Q: What does r2SCAN give for Ge4MnPt3Y2 (P-4m2)?
A: The calculated band gap is 0.00 eV.

Q: What does TASK give for Al3As2CuSe2 (P-4m2)?
A: The calculated band gap is 1.85 eV.

Q: What does N12-SX give for O6V2Zn (C2) (applied [010]–[001] shear of +1.8%)?
A: The calculated band gap is 4.06 eV.
Measurements on unstrained O6V2Zn (C2/m) find a band gap of 2.09 eV (powder, diffuse reflectance).

Task: estimate the HSE06 result for calcite-type BGaO3.
Answer: calculated band gap 6.24 eV

Q: What does HSE06 give for MgGeV2O8 (C2/m)?
A: The calculated band gap is 4.65 eV.

Task: estimate the r2SCAN result for a (100)-oriented Ga3MgPt surface (I4mm) (3.8 Å thick).
Answer: calculated band gap 0.00 eV

Task: estimate the HSE06 result for Sc2CrHfS6 (R3).
Answer: calculated band gap 1.52 eV

Task: estimate the r2SCAN, corrected for spin-orbit coupling result for γ-CsPbI3 (Pnma).
Answer: calculated band gap 0.96 eV

Task: estimate the HSEsol result for Rh3Ta2Y (P4/mmm).
Answer: calculated band gap 0.00 eV

Task: estimate the HSEsol result for Pd3Se2 (R32) (pressurized to 5 GPa).
Answer: calculated band gap 0.00 eV

Q: What does HSE06 give for ordered Sc0.5In0.25Al0.25N (R-3m) (+1.5% (0001) biaxial strain, out-of-plane dimension fixed)?
A: The calculated band gap is 2.55 eV.

Q: What does HSE06 give for Pt2VSe6 (P21/m)?
A: The calculated band gap is 0.00 eV.